DFT results

When ZnNb4Se8 (F-43m) is calculated with r2SCAN+rVV10, the volume per atom is 22 Å^3/atom.

We ran r2SCAN on CsSr2Nb3O10 (P4/mmm) and found that its volume per atom is 15 Å^3/atom. In the lab, CsSr2Nb3O10 (P4/mmm) shows a volume of 14.71 Å³/atom (diffraction).

When tetragonal ZrCu₆Si₂ (P4/mmm) is calculated with r2SCAN, the volume per atom is 13 Å^3/atom.

We ran OFR2 on tetragonal Ba₂MgF₆ (I4/mmm) and found that its volume per atom is 14 Å^3/atom.

When lonsdaleite germanium is calculated with r2SCAN, the volume per atom is 23 Å^3/atom. When Ge (Fd-3m) is measured, the volume is 22.63 Å³/atom (diffraction).

We ran MS1 on CaCdOSe (P63mc) and found that its volume per atom is 21 Å^3/atom.

When tetragonal LiYO₂ is calculated with PBEsol, the volume per atom is 13 Å^3/atom. Experimentally, LiYO2 (P21/c) has a volume of 12.87 Å³/atom (diffraction).

We ran vdW-DF-C09 on tetragonal barium trisulfide (P-42₁m) (+1% biaxial strain parallel to (001)) and found that its volume per atom is 24 Å^3/atom. As measured, unstrained BaS3 (P21212) has a volume of 24.16 Å³/atom (diffraction).

We ran PET-MAD-S 1.6 (machine-learned potential) on monoclinic Hg₂Zn₂Se₃Te (Cm) (-2.4% biaxial strain parallel to (001)) and found that its volume per atom is 27 Å^3/atom.

We ran r2SCAN+U on orthorhombic Fe₂Ga₂Sb₂O₉ (Pbam) and found that its volume per atom is 13 Å^3/atom.

We ran r2SCAN on cubic CaNi₄Ag (F-43m) and found that its volume per atom is 14 Å^3/atom.

When cubic ZrMnCoSn (F-43m) is calculated with r2SCAN+rVV10 (remark: doubtful: the cells may be in different spin or electronic states, so their differences needn't come from the stated change), the volume per atom is 15 Å^3/atom.

We ran PBEsol on rhombohedral CsInBr₂ (R-3m) and found that its volume per atom is 40 Å^3/atom.

We ran r2SCAN on tetragonal KMnS₂ (I-4m2) and found that its volume per atom is 23 Å^3/atom.

When orthorhombic Pt₅ZnAl₂ (Cmmm) is calculated with r2SCAN+rVV10, the volume per atom is 14 Å^3/atom.

When orthorhombic SrMnS₂ (Cmcm) is calculated with r2SCAN, the volume per atom is 23 Å^3/atom.

We ran EAM (force field) on orthorhombic Ta₂Al₃ (Fdd2) and found that its volume per atom is 17 Å^3/atom.

When Cu3AlTe4 (I-42m) (+1% uniaxial strain along [001]) is calculated with PBEsol, the volume per atom is 26 Å^3/atom.

We ran PBEsol on monoclinic Li₂YScSeS₃ (Pm) and found that its volume per atom is 19 Å^3/atom.

When orthorhombic TaNbB₄ (Pmmm) (1:1 superlattice) is calculated with r2SCAN+rVV10, the volume per atom is 9 Å^3/atom.

When monoclinic Li₃LaAt₆ (C2/m) is calculated with r2SCAN+rVV10, the volume per atom is 37 Å^3/atom.

We ran r2SCAN+rVV10 on trigonal Sr₉Y₂O₁₂ (P-3m1) and found that its volume per atom is 16 Å^3/atom.

When rhombohedral Bi₂Ge₃S₆ (R3m) is calculated with r2SCAN+rVV10, the volume per atom is 23 Å^3/atom.

When tetragonal CsInSe₂ (I-4m2) is calculated with LDA, the volume per atom is 31 Å^3/atom.